Computed values

r2SCAN run on Hf2ON2 in P21/c finished: energy above the convex hull = 94 meV/atom, energy of cohesion = 7.40 eV atom⁻¹, calculated density = 11.43 g/cm³, heat of formation with spin-orbit effects included = -2.371 eV atom⁻¹
r2SCAN+rVV10 with HSE06 band edges run on GeSiS3 in P21/c, V on Ge's site (remark: further charges may be stable) finished: (+/0) defect level above the top of the valence band = 0.80 eV, (+/0) defect level below the bottom of the conduction band = 2.10 eV, (0/2-) defect level above the top of the valence band = 2.33 eV, (0/2-) defect level below the bottom of the conduction band = 0.57 eV
r2SCAN with HSE06 band edges run on wolframite-type indium orthovanadate, O self-interstitial, in the growth that favours it most finished: formation energy (EF = Eg/2) = 3.22 eV
r2SCAN run on MgO (magnesia) in P63mc, on the lattice of ZnO (remark: without LO-TO splitting) finished: highest-frequency Γ mode without LO–TO splitting = 712 cm^-1 [experiment: unstrained MgO (rocksalt, Fm-3m): highest zone-centre phonon = 401 cm⁻¹ (powder, IR absorption)]
r2SCAN + spin-orbit coupling run on Li3CaCuN2 in Imma finished: spin splitting of the valence band = 0.00 meV, k-linear spin-splitting coefficient of the valence band = 0.00 eV Å, conduction-band spin splitting Δc = 0.00 meV, spin-splitting coefficient α for conduction electrons = 0.00 eV Å
r2SCAN+U run on Mn-cordierite (Mn2Al4Si5O18) finished: magnetic moment = 0.0 μ_B/atom
r2SCAN run on SrIrAgGe in P4/nmm finished: real dielectric function ε1(633 nm) = -4.4, ε2 at 633 nm = 14
r2SCAN run on K3BS3O12 in Ibca finished: shear modulus = 12.6 GPa, Young's modulus E = 33.0 GPa, Poisson's ratio ν = 0.31, calculated density = 2.44 g/cm³, bulk modulus of elasticity = 28.8 GPa, universal anisotropy index (5G_V/GR + KV/KR − 6) = 0.86
r2SCAN run on YbCoC2 in Amm2 finished: main component Vzz of the EFG tensor at Co = 7.93 ×10²¹ V/m², EFG asymmetry parameter η at the Co site = 0.68, magnitude of e²qQ/h at the Co site = 80.5 MHz, highest zero-field quadrupole resonance frequency of the Co nuclei = 16.4 MHz, main component Vzz of the EFG tensor at C = -2.82 ×10²¹ V/m², EFG asymmetry parameter η at the C site = 0.96
r2SCAN run on CeIrSi2 in Cmcm finished: minimum Ir–Si interatomic distance = 2.36 Å, minimum Ce–Si interatomic distance = 3.19 Å
LDA run on MnCo2PdNi4 in P-4m2 finished: mean density of states in a window of roughly ±0.2 eV centred on EF = 1.589 states/eV per atom, near-EF spin polarization = -24.88 %, largest atomic spin magnetic moment = 2.508 μB
r2SCAN run on Ti13Sn3 in Pm finished: density of states at the Fermi level with spin-orbit coupling = 0.79 per eV per atom
HSE06+D3(BJ) run on PtPdTe3S in P3m1 finished: formation enthalpy = -0.4 eV atom⁻¹
r2SCAN+rVV10 shifted to the HSE06 gap run on KMgNpTe3 in P21/m finished: calculated absorption onset relative to the band gap = 0.15 eV, direct absorption edge (α = 10 μm⁻¹) = 2.52 eV, α_dir(589 nm) = 0.72 per μm, theoretical maximum power conversion efficiency of a 0.5 μm thick solar cell from direct absorption = 18.6 %
r2SCAN run on TbCuSi in P63/mmc finished: interband contribution to ε2 at 3 eV = 7.6, interband contribution to ε2 at 5 eV = 11
r2SCAN+rVV10 run on C13H11N in P21 finished: electron DOS mass mde = 4.6 mₑ, effective DOS Nc (T = 300 K) = 2.5e+20 cm⁻³, energy offset of the second conduction band from the first = 0.00 eV, hole mass = 12 mₑ, mh* (DOS) = 6.8 mₑ, valence band effective density of states Nv at 300 K = 4.5e+20 cm⁻³